First-principles data

optB86b-vdW run on CuPt-ordered GaAs0.5P0.5 finished: calculated band gap = 0.82 eV; vs expt.: GaAs0.5P0.5 (alloy, F-43m): band gap = 2.0 eV (300 K)
PBE run on KAlSbCl7 [R3] finished: calculated band gap = 4.11 eV
r2SCAN run on SiAsH [P213] finished: calculated band gap = 2.51 eV
r2SCAN+rVV10 run on ordered Hg0.75Zn0.25Te [I-42m] finished: calculated band gap = 0.00 eV
r2SCAN+D4 run on tetradymite-type Sb2Te2Se finished: calculated band gap = 0.25 eV; vs expt.: band gap = 0.34 eV (296 K, optical transmission)
r2SCAN run on NbFeGa [Cmcm] finished: calculated band gap = 0.00 eV
r2SCAN+U run on CuFe4VO8 [C2/m] finished: calculated band gap = 0.00 eV
HSE06 run on BaBr2·2H2O [C2/c] finished: calculated band gap = 5.72 eV
r2SCAN run on Tc2BH [P63/mmc] finished: calculated band gap = 0.00 eV
r2SCAN+U run on NaCr2O4 [Pnma] finished: calculated band gap = 0.00 eV
r2SCAN+U run on LiMnFeO3 [C2221] finished: calculated band gap = 2.11 eV
r2SCAN+rVV10 run on spinel CdIn2Se4 [Fd-3m] finished: calculated band gap = 0.79 eV; vs expt.: CdIn2Se4 (α, P-42m): band gap = 1.55 eV (indirect, photoconductivity)
PBE run on omega-phase Ti, strained +2.25% in shear between [11-20] and [0001] finished: calculated band gap = 0.00 eV; vs expt.: unstrained Ti (P63/mmc): band gap = 0 eV (a metal, no gap)
HSE06@PBE run on ordered Cs0.75Na0.25Cl [Pm-3m] finished: calculated band gap = 5.35 eV
HSE06 run on Cs3PoBr [P3m1] finished: calculated band gap = 2.14 eV
PBE0 run on ordered GaP0.5Sb0.5 [P-4m2] finished: calculated band gap = 1.45 eV
PBEsol run on (10-10) ordered CuGa0.5Al0.5O2 surface [P-3m1], 10.1 Å thick layer finished: calculated band gap = 0.97 eV; vs expt.: bulk CuGa0.5Al0.5O2 (alloy, R-3m): band gap = 2.84 eV (optical absorption)
HSE06 run on BaSnTeS [P4/nmm] finished: calculated band gap = 0.98 eV
DD-r2SCANH with spin-orbit coupling run on Li2BaGeO4 [P63cm] finished: calculated band gap = 7.40 eV
HSE06 run on MgTiIrAl [F-43m] finished: calculated band gap = 1.62 eV
r2SCAN run on Mn2Cu4InSn [P4/mmm] finished: calculated band gap = 0.00 eV
r2SCAN run on MnAu [P4/nmm] finished: calculated band gap = 0.00 eV; vs expt.: MnAu (phase not stated): band gap = 0 eV (metallic, no gap)
optB88-vdW run on LaAgAl2 [P4/nmm] finished: calculated band gap = 0.00 eV
r2SCAN run on MgAuGa [P-62m], no spin finished: calculated band gap = 0.00 eV
HSE06 run on Cs2TlInF6 [Fm-3m] finished: calculated band gap = 5.49 eV
r2SCAN+rVV10 run on KGaSe2 [I-42d] finished: calculated band gap = 2.28 eV
DD-r2SCANH with spin-orbit coupling run on PbFCl-type SrIF finished: calculated band gap = 6.62 eV
HSE06 run on scheelite-type NaTcO4 [I41/a] finished: calculated band gap = 4.21 eV
PBE run on wurtzite CdSe [P63mc] finished: calculated band gap = 0.53 eV; vs expt.: band gap = 1.7 eV (bulk)
r2SCAN run on Mo2CoS4 [C2/m] finished: calculated band gap = 0.00 eV
HSE06 run on AcCuS2 [P21/c] finished: calculated band gap = 2.51 eV
r2SCAN+rVV10 run on KBr3 [Pnma] finished: calculated band gap = 2.38 eV